DFT results

Task: estimate the r2SCAN with HSE06 band edges result for interstitial H in yavapaiite-type BaGe(PO4)2 [C2/m].
Answer: (1+/1-) transition level above the valence band 4.58 eV and (1+/1-) transition level below the conduction band 1.96 eV

Task: estimate the r2SCAN+rVV10 result for tetragonal vanadium monotelluride (VTe) [P4/nmm, #129].
Answer: average vibrational frequency of the vanadium atoms 226 1/cm and average vibrational frequency of the tellurium atoms 114 1/cm

Q: What does r2SCAN+U give for CdCr2PaO8 [I-4m2]?
A: The ΔEf is -2.35 eV atom⁻¹.

Task: estimate the PBEsol + SOC result for hexagonal Pt2SnSi2 [P63/mmc, #194].
Answer: electrical resistivity along the a axis at 300 K 11 uOhm cm and c-axis resistivity at 300 K 31 uOhm cm

Task: estimate the r2SCAN+U result for monoclinic Sr2CoMoO6 [P21/c, #14].
Answer: electron effective mass 3.00 m_e

Q: What does r2SCAN meta-GGA give for orthorhombic Zr2Fe2Zn [Immm, #71]?
A: The ΔEf is -0.07 eV atom⁻¹.

Task: estimate the r2SCAN+D3(BJ) result for a two-dimensional structure of monoclinic AgCuS6 [C2/m, #12] (2 monolayers) (remark: doubtful: the cells may differ in a second way, such as a distortion that only some of them made, so their differences needn't come from the stated change).
Answer: cleavage energy Ecl 0.31 J/m²

Task: estimate the r2SCAN meta-GGA result for tetragonal NaCuC2 [P4/mmm, #123] (at 300 kelvin).
Answer: median heat-carrier speed in the most thermally conductive direction 9.6 km/s

Q: What does r2SCAN meta-GGA give for triclinic Na3MgHP2O8(010) [P-1, #2] (half a layer of NaMg termination above 2 O)?
A: The shift of the outer Na atoms toward the vacuum, relative to the slab midplane is -0.25 angstrom and the shift of the outer Mg atoms toward the vacuum, relative to the slab midplane is -1.24 angstrom.

Q: What does PET-OMAD-S (machine-learned potential) give for α-magnesium sulfate?
A: The compression modulus is 70 GPa.
Experiment gives it a bulk modulus of 64.11 GPa (neutron powder diffraction to 6.4 GPa at room temperature).

Task: estimate the r2SCAN+rVV10 result for triclinic NaIBr3 [P-1, #2].
Answer: mean Bader effective charge QB of Na 0.89 e, mean Bader effective charge QB of I 0.30 e and mean Bader effective charge QB of Br -0.39 e

Q: What does r2SCAN+rVV10 shifted to the HSE06 gap give for rhombohedral ordered Rb0.5Na0.5GaCl4 [R-3, #148]?
A: The ordinary-ray index of refraction at a wavelength of 589 nm is 1.70 and the index of refraction along c at a wavelength of 589 nm is 1.69.

Q: What does r2SCAN meta-GGA give for Y2CuAu3Al4 [P-4m2]?
A: The shear modulus is 37.8 GPa, the E is 102 GPa, the negative ratio of transverse to axial strain is 0.35, the mass density is 8.25 g cm⁻³, the bulk modulus −V(∂P/∂V) is 111 GPa and the universal elastic anisotropy (AU) is 0.21.

Task: estimate the DFT-LDA result for CaZnC2N4 [R-3m] (1 + 1 superlattice).
Answer: electron effective mass 0.67 m_e

Q: What does r2SCAN+rVV10 give for rhombohedral AgBi2SbS6 [R3, #146]?
A: The ΔEf is -0.26 eV atom⁻¹.

Task: estimate the r2SCAN meta-GGA result for tetragonal ErMgSn [I4/mmm, #139].
Answer: phonon energy at which the cumulative resistivity at 77 K reaches 50% of its total 14 meV